Calculations on PrCdSbO in P4/nmm with r2SCAN (remark: 4f levels left out) yield a phonon-induced slope of Eg(T) at room temperature without thermal expansion of -0.26 meV/K, an explicit (electron-phonon) part of the zero-point shift of Eg of -72 meV and a constant-volume vibrational band-gap renormalisation at room temperature of -130 meV. Experiment gives BiCuS2 (Pnma) a thermal conductivity of 0.5 W/(m K) (300 K). With r2SCAN+rVV10, we obtain for emplectite BiCuS2 (at 300 K) a κL of 2.9 W m⁻¹ K⁻¹, a κ_lat without phonon-isotope scattering of 2.9 W m⁻¹ K⁻¹, a κL at 100 nm grain size of 1.7 W m⁻¹ K⁻¹, a lattice thermal diffusivity of 1.6 mm²/s, a heat capacity at constant volume (Cv) of 1.79 MJ/(m³ K) and a heat-capacity-weighted anharmonic linewidth (% of frequency) of 3.7. Calculations on an isolated Au solute atom in platinum in Fm-3m, no. 225 with r2SCAN (remark: it replaces Pt) yield a solution enthalpy referenced to the pure solute element of 0.28 eV, a heat of solution ΔH_sol at the solubility limit of 0.28 eV, a change in volume on solute incorporation of 2.0 Å³ per solute atom and a binding energy Eb of the most strongly bound adjacent solute–vacancy pair of 0.00 eV. With r2SCAN with HSE06 band edges, we obtain for a substitutional Mg impurity at the Ho site in Ho2Si4CN6 in P2_1/c, no. 14 (site 4e at 0.17 0.07 0.91) (remark: further charges may be stable) a number of unpaired spins in the 0 charge state (4f electrons not counted) of 1 and a number of unpaired spins in the -1 charge state (4f electrons not counted) of 0.00. Calculations on TiMn2Ga5 in I4/mmm with TASK yield a computed energy band gap of 0.00 eV. With r2SCAN+rVV10 shifted to the HSE06 gap, we obtain for LaAt3 in Cmcm, no. 63 a refractive index n along [100] at λ = 589 nm of 2.71, a refractive index at 589 nm for light polarized along b of 2.54 and a n (E ∥ c, λ = 589 nm) of 2.74. With r2SCAN, we obtain for the (102) surface of MnFe5 in Amm2 (ending in MnFe over 2 Fe) an electron work function of 4.06 eV. With r2SCAN with HSE06's shift, we obtain for amorphous Ge7Se68S25 (remark: a learned potential made the glass) a real part of the refractive index at 1550 nm of 2.440. With r2SCAN, we obtain for beta-NiZn in Pm-3m an average nickel spin moment with its induced spin polarisation included of 0.18 μB. Calculations on Ca3YIn12 in P4/mmm with r2SCAN yield a Ca 3d partial density of states at the Fermi level per eV per Ca atom of 0.35, an Y 4d partial density of states at the Fermi level per eV per Y atom of 0.62, an In 5s partial density of states at the Fermi level per eV per In atom of 0.10 and an In 5p partial density of states at the Fermi level per eV per In atom of 0.29. Calculations on Ta4Mo3 in P6/mmm with r2SCAN yield a DOS within ~0.4 eV of EF of 0.772 states/eV per atom and a max. Γ phonon freq. (computed cell) of 318.6 cm⁻¹. With r2SCAN, we obtain for BaCa2YPt in P4/mmm, no. 123 a magnitude of the Ca quadrupole coupling constant of 5.77 MHz, a frequency of the uppermost Ca NQR line of 1.24 MHz, an electric field gradient Vzz at Y of -10.1 ×10²¹ V/m² and an EFG asymmetry parameter η at the Y site of 0.00.